Computed values

[r2SCAN+rVV10] In4RbBr5 (P4/mmm, #123): V/N = 30.9 Å³/atom
[r²SCAN] TiO5S (Cc, #9): V/N = 12.1 Å³/atom [experiment: TiO5S (Pnma): volume 12.95 Å³/atom (298 K, diffraction)]